Palladium
Atomic electron affinity: 54 kJ/mol

Silver
Atomic electron affinity: 126 kJ/mol